Computed values

SnI2O6F2 (P21, no. 4) / HSE / calculated min. direct gap: 5.05 eV / bandgap calculated with spin–orbit coupling (SOC): 4.92 eV / calculated minimum vertical band gap in the presence of SOC: 5.01 eV [observed: band gap 4.08 eV]
Mg3BN3 (P63/m, no. 176), T = 300 K / r²SCAN / frequency at which the normalised accumulated lattice thermal conductivity reaches 50%: 109 cm⁻¹ / frequency at which the normalised accumulated lattice thermal conductivity reaches 90%: 266 cm⁻¹
HfZr4N (hafnium zirconium nitride) (C2/c, no. 15) / r²SCAN / E_form: -0.67 eV per atom
La2Rh4NiPdB2 (I4/mmm, no. 139), uniaxial strain ∥ [001]: +1.5% / MACE-MPA-0 (machine-learned potential) (remark: without LO-TO splitting) / maximum zone-center phonon frequency (no LO-TO splitting): 513 cm⁻¹